Computed values

barium thiocyanate (Ba(SCN)₂) (C2/c) / DFT-r2SCAN / hydrostatic pressure coefficient of the energy gap: -9.7 meV/GPa / calculated ∂E_g/∂(ln V): 0.16 eV / calculated rate of change of the minimum vertical gap with the natural logarithm of volume: 0.43 eV / inverse volume compressibility: 16.8 GPa
PdMgY (P6̄2m) / DFT-r2SCAN / CIELAB lightness: 82 / CIELAB a*: -4 / yellowness (b*): 14 / chroma in the CIE L*a*b* colour space: 15
(100)-oriented Sc₃As₂Se surface (Immm), 7.6 Å thick / rMS-RPBEl / calculated electronic band gap: 0.00 eV
RuMoTa₄C₂N₄ (Cm), (001) in-plane biaxial strain of +1.5% / DFT-r2SCAN (remark: doubtful: the cells may differ in a second way, such as a distortion that only some of them made, so their differences needn't come from the stated change) / near-Fermi-level density of states (DOS, window half-width ≈ 0.4 eV): 0.428 states/eV per atom / strain energy: 7.434 meV atom⁻¹ / half-trace of the in-plane stress tensor (compression negative): 4.434 GPa
C₂H₆N₆ (P2₁/c) / r²SCAN+rVV10 / per-atom electron population of the occupied C(2p) states: 2.6 / VBM-referenced center of mass of the occupied C 2p partial DOS: -5.77 eV / per-atom electron population of the occupied H(1s) states: 0.6 / VBM-referenced center of mass of the occupied H 1s partial DOS: -6.33 eV / per-atom electron population of the occupied N(2p) states: 3.4 / VBM-referenced center of mass of the occupied N 2p partial DOS: -4.91 eV
HfCuKF₇ (Cmcm) / DFT-r2SCAN / ratio of bulk modulus to shear modulus: 2.45 / v_l: 4.24 km/s / transverse sound velocity: 2.18 km/s / mean acoustic wave velocity: 2.44 km/s / T_D: 308 K / minimum lattice thermal conductivity: 0.86 W m⁻¹ K⁻¹
VInCdCl₆ (C2) / r²SCAN+U+rVV10 / atomic volume: 27.1 Å3/atom
SrThBr6 (Pmma), Ta on Th's site / r²SCAN+rVV10 with HSE06 band edges / charge-state transition level (+/0) referenced to the VBM: 1.52 eV / donor ionization energy (+/0): 2.29 eV / acceptor ionization energy (0/−): 2.55 eV / charge-state transition level (0/−) under the CBM: 1.26 eV
BaPd(IO3)4 (P1) / DFT-r2SCAN / per-atom electron population of the occupied O(2p) states: 4.9 / VBM-referenced center of mass of the occupied O 2p partial DOS: -3.04 eV
interface between Pb and AlGaAs₂ (001) / r²SCAN with HSE06 band edges (remark: this method failed a lab check: a barrier's change between two contacts on one III–V crystal; this method failed a lab check: a barrier's change between two nitrides or other such compounds on Si or Ge) / E_c − E_F at the interface: 1.31 eV / E_F − E_v at the interface: 0.432 eV
Na2PbInF8 (Pmmm) / DFT-r2SCAN / Fermi-level density of states g(E_F) in the presence of SOC: 0.10 per eV per atom
InBiO₄ (P2/c) / DFT-r2SCAN / electron effective mass at 4° from the a axis: 0.13 mₑ / electron effective mass along a direction 4° from the reciprocal axis c*: 0.15 mₑ / electron effective mass along b: 0.15 mₑ
FrCmSe₂ (R3̄m) / r²SCAN+rVV10 / average electron effective mass: 0.52 mₑ
PbTiO₃ (100) (P4mm) on Bi₂In₄S₉ (100) (P2₁/m) / r²SCAN+rVV10 / ideal work of separation: 0.37 J/m² / shortest interatomic distance across the interface: 2.21 Å / potential step due to the interface dipole: -1.26 eV
RbMn₄P₃O₁₂ (Pnnm) / r²SCAN+U / atomic volume: 13.4 Å3/atom [lab value: volume = 13.31 Å³/atom (diffraction)]
AuBr (P42/ncm) / r²SCAN+rVV10 (remark: without LO-TO splitting) / ω_max(Γ): 244 cm^-1